Calculated properties

compound & space group & case & functional & remark & result & measured \\
\hline
orthorhombic ordered Ta$_{1.5}$Nb$_{1.5}$Sn & Amm2 & - & r²SCAN & - & density 11.78 g/cm³; energy above competing phases 39 meV/atom; cohesive energy 6.33 eV/atom; states at Fermi level 0.60 per eV per atom & - \\
Fm-3m CaO(100) on R-3m YOF(0001) & - & - & r2SCAN+rVV10 with HSE06 band edges & - & valence offset (film less substrate) 1.77 eV; conduction offset (film less substrate) 0.421 eV & - \\
Y3Rh9Sn3B2 & P-62m & - & r²SCAN & - & interband ε2 (0.5 eV) 28; interband ε2 (0.75 eV) 32; interband ε2 (1 eV) 37; interband ε2 (1.25 eV) 32; interband ε2 (1.5 eV) 26; interband ε2 (2 eV) 20 & - \\
hexagonal Ba$_4$Zn$_3$Ge$_5$ & P$\bar{6}$m2 & - & r²SCAN & - & electrons per atom (filled shells, Ge 4p) 3.8; band centre from the Fermi level (filled shells, Ge 4p) -1.97 eV & - \\
orthorhombic ordered Hf$_{0.5}$Ti$_{0.5}$O$_2$ & P2$_1$2$_1$2 & - & r²SCAN & - & highest mode slope 4.4 cm-1/GPa; highest mode Gruneisen parameter 1.19; least Gruneisen parameter of modes from 50 cm-1 -2.47; bulk modulus 219 GPa & Hf0.5Ti0.5O2 (columbite-type (alpha-PbO2), disordered cations, Pbcn): bulk modulus 147 GPa (ceramic, 300 K, high-pressure x-ray diffraction) \\
monoclinic Ca$_2$Zn$_2$Al & C2/m & - & r²SCAN & - & states at the Fermi level 0.55 per eV per atom & - \\
Ba$_3$Tl/a-ZrO$_2$ & - & - & r2SCAN with HSE06 band edges & a learned potential made the glass; doubtful & hole barrier 4.382 eV & - \\
non-crystalline Sn$_{11}$Ge$_{28}$Te$_{61}$ & - & - & r2SCAN with HSE06's shift & a learned potential made the glass; this method failed a lab check: Tauc gap, between like materials & computed Tauc gap 0.372 eV & - \\
(0001)-oriented trigonal Zr$_6$CN surface & P$\bar{3}$1c & outermost layer N, subsurface 3 Zr & r²SCAN & - & work function 4.19 eV & - \\
rhombohedral elemental phosphorus & R$\bar{3}$m & - & r2SCAN+D3(BJ) & - & hole mass (harmonic mean over directions) 1.619 m_e & P (black phosphorus, Cmce): hole mass 0.166 m_e (single crystal, cyclotron mass, field perpendicular to bc plane, 10.4 meV, cyclotron resonance) \\
monoclinic Ca$_2$YRhO$_6$ & P2$_1$/c & - & r²SCAN & - & magnetisation 0.18 T; spin polarisation at Fermi level -100 % & - \\
RbAuZrTe3 & P21/m & - & r2SCAN+rVV10 shifted to the HSE06 gap & - & computed onset above band gap 0.39 eV; onset of direct absorption at 10 per μm 1.64 eV; direct absorption at 589 nm 12 per μm; efficiency of an ideal solar cell 0.5 μm thick by direct absorption 10.7 % & - \\